tetragonal Fr1 In1 Pb1 in P4/nmm, no. 129 was studied in r²SCAN, where its permittivity at 633 nm (ε1) equals 3.3 and its permittivity at 633 nm (ε2) equals 15.
Within PET-OMAD-S (machine-learned potential), orthorhombic Ca1 Cu1 La1 Ni1 in Amm2, no. 38 (remark: doubtful: it relaxed to a cell whose proportions differ from the given one's by over 8%) is found to have a lowest optical phonon at the zone centre (negative if imaginary) of 100.5 cm⁻¹.
Within HSE06+SOC, holes in Rb2(N3)I in P4/mbm is found to have a Seebeck coefficient at 300 K (doping 1e+18 per cm³) of 638 μV/K, a Seebeck coefficient at 300 K (doping 1e+19 per cm³) of 441 μV/K, a Seebeck coefficient at 300 K (doping 1e+20 per cm³) of 257 μV/K and a Seebeck coefficient at 300 K (doping 1e+21 per cm³) of 139 μV/K.
alpha-Cu2P2O7 in C2/c was studied in r²SCAN, where its net magnetic moment equals 0.0 μB/atom.
Within r²SCAN, tetragonal Al2 Ta1 in P4/mmm, no. 123 is found to have a density of 6.158 g/cm³, a mean distance to the nearest neighbour of 2.764 Å, a lattice constant a of 4.785 Å, a lattice constant c of 2.766 Å and a mean distance from the Al site to its 15 nearest neighbours of 3.465 Å.
Pt3Cu4 in R3m was studied in EAM (force field), where its lowest optical phonon at the zone centre (negative if imaginary) equals 32.01 cm⁻¹.
Within a hybrid's calculation of manganese's light (HSE06 ΔSCF on r2SCAN+U's structure, scaled to measurement), orthorhombic KCaI3 (potassium calcium iodide) in Cmcm, no. 63 is found to have an energy of Mn²⁺'s emission of 2.11 eV.
Ga2Se5 in I4/m was studied in r2SCAN+rVV10, where its electron density of states mass equals 0.93 m_e, its effective density of conduction states at 300 K equals 2.3e+19 per cm³, its distance to the next conduction band equals 0.00 eV, its hole mass equals 0.71 m_e, its hole density of states mass equals 3.0 m_e and its effective density of valence states at 300 K equals 1.3e+20 per cm³.
CrON in C2/m was studied in r²SCAN, where its elastic constant (C11) equals 555 GPa, its elastic constant (C12) equals 145 GPa, its elastic constant (C13) equals 199 GPa, its elastic constant (C22) equals 319 GPa, its elastic constant (C23) equals 177 GPa and its elastic constant (C33) equals 484 GPa.
Tl2NdTbSe4 in P2/m was studied in r2SCAN+rVV10, where its volume equals 30 Å³/atom.
Tl4Pm3HoS8 in R-3m was studied in HSE (remark: 4f levels left out), where its calculated band gap equals 2.1 eV.
Ti2Mo2N3 in I4/mmm was studied in PET-OMat-S (machine-learned potential) (remark: without LO-TO splitting), where its highest zone-center phonon frequency equals 643 cm-1.
Within GGA-PBEsol, a neutral Te interstitial in Ba2GeTe5 in Cm (32-atom cell, from the pure elements) is found to have a formation energy of 0.3 eV.
tetragonal lanthanum copper oxysulfide (001) on palmierite-type Ba3P2O8(0001) was studied in r2SCAN+rVV10 with HSE06 band edges, where its valence offset (film less substrate) equals 2.48 eV and its conduction offset (film less substrate) equals -1.72 eV.
Within r2SCAN+U, Na2CoCl4 in Pnma is found to have a largest spin moment within a sphere of 2.59 μB and a best other order less best altermagnet of -0.4 meV per magnetic atom.
Within r²SCAN, wolframite-type scandium tantalate in P2/c, no. 13 (+1.5% (010) biaxial strain, out-of-plane dimension fixed) (remark: without LO-TO splitting) is found to have a highest zone-center phonon frequency of 804 cm-1.